Simulation summary

DFT (r2SCAN) run on rhombohedral IrSrF6 in No. 148 finished: calculated direct gap Eg^dir = 0.59 eV
DFT (LDA) run on monoclinic HfSn2F8 in No. 12 finished: hole eff. mass (directional harmonic avg.) = 0.943 m₀
r²SCAN+rVV10 run on monoclinic PtSnWS6 in No. 8 finished: lowest ω_opt(Γ) (< 0 if imaginary) = 52.82 1/cm
DFT (r2SCAN) run on tetragonal MgBeSi2As4 in No. 121 finished: conduction-band effective mass = 0.18 m₀
r²SCAN+rVV10 run on tetragonal SnSc4Se3 in No. 129 finished: atomic volume = 21.5 Å3/atom
GAM run on Ag2CuGeSe4 in I-4 finished: density of electronic states g(E) within roughly 0.2 eV on either side of the Fermi level = 0.729 states/eV per atom
DFT (r2SCAN) run on hexagonal TaHfN2 in No. 194, (10-12) face finished: E_surf = 1.58 J/m2
DFT (r2SCAN) run on alpha-WNbLiO6 finished: Fröhlich α (holes) = 4.94, E_bind of the hole polaron = 364 meV, average LO phonon energy = 70 meV
r²SCAN+rVV10 run on hexagonal PtLaSb in No. 194 finished: ρλ along the worst axis = 68.6 ×10⁻¹⁶ Ω m²
DFT-PBEsol run on monoclinic ZrBa2Li2S5 in No. 12 finished: atomic volume = 22.5 Å3/atom
DFT (r2SCAN) run on orthorhombic InO2H in No. 31 finished: spontaneous electric polarisation (Ps) = 14.6 μC/cm2, ferroelectric switching barrier (upper bound) = 16.8 meV per atom, upper limit on the depth of the polar energy well = 16.8 meV per atom, upper limit of the intrinsic coercive field = 28.0 MV/cm, energy difference ΔE (non-polar reference minus polar structure) = 16.8 meV per atom
DFT (r2SCAN) run on tetragonal In2AuNi2 in No. 127 finished: modulus of rigidity = 31.5 GPa, elastic modulus = 87.1 GPa, Poisson's ratio ν = 0.38, ρ = 11.3 g/cm3, bulk modulus (K) = 116 GPa, elastic anisotropy (universal index) = 3.6
DFT (r2SCAN) run on ZrOsAs in P-62m finished: interband contribution to ε2 at 0.5 eV = 28, interband contribution to ε2 at 0.75 eV = 31, interband contribution to ε2 at 1 eV = 28, interband contribution to ε2 at 1.25 eV = 29, interband contribution to ε2 at 1.5 eV = 19, interband contribution to ε2 at 2 eV = 20
DFT (r2SCAN) run on zinc-blende ZnPo, (110) face, slab thickness = 20.0 Å finished: E_surf = 0.24 J/m2
hybrid DFT (HSE06) run on monoclinic MnPb2BaBr8 in No. 10 finished: magnitude of the largest Mn magnetic moment within atomic spheres = 4.57 μB
DFT (r2SCAN) run on tetragonal InAg2BS4 in No. 82 (remark: signs depend on the cell's orientation) finished: ionic contribution to the clamped EO tensor element r51 = 0.09 pm/V, ionic contribution to the clamped EO tensor element r41 = -1.66 pm/V, ionic contribution to the clamped EO tensor element r13 = -0.01 pm/V, ionic contribution to the clamped EO tensor element r63 = -0.93 pm/V
DFT (r2SCAN) run on monoclinic InPd8Te2 in No. 12 finished: density of electronic states at εF = 0.37 per eV per atom
DFT (r2SCAN) run on monoclinic Pt5TaTi6 in No. 10 finished: Ti-3d N(EF) per eV per Ti atom = 0.71, Ta-5d N(EF) per eV per Ta atom = 0.77, Pt-5d N(EF) per eV per Pt atom = 0.24
SCAN run on hexagonal Sc2Se in No. 186 finished: density of electronic states g(E) within roughly 0.2 eV on either side of the Fermi level = 1.074 states/eV per atom
optB88-vdW run on Cu2SnS3 in Cc finished: atomic volume = 20.6 Å3/atom; vs experiment: volume = 20.06 Å³/atom (293 K, diffraction)
r²SCAN+rVV10 run on monoclinic C16H13ClOS in No. 9 finished: dE_g/dP = -156 meV/GPa, calculated change in band gap per unit volumetric strain = 1.83 eV, calculated volume deformation potential of the minimum direct band gap = 1.83 eV, bulk modulus (K) = 11.7 GPa
r²SCAN+U run on BiMnF5 in C2/c finished: absolute value of the spin moment μS at the Mn site (SOC included) = 4.27 μB
r²SCAN+U+rVV10 run on rhombohedral NiCuF2 in No. 166 finished: interband contribution to ε2 at 3 eV = 1.7, interband contribution to ε2 at 5 eV = 1.1
DFT (r2SCAN) run on IrSbTe0.25S0.75 in No. 198, chemically disordered alloy finished: mean nearest-neighbor Ir–S bond distance = 2.51 Å, mean nearest-neighbor Ir–Te bond distance = 2.60 Å, mean nearest-neighbor Sb–S bond distance = 2.54 Å, mean nearest-neighbor Sb–Te bond distance = 2.73 Å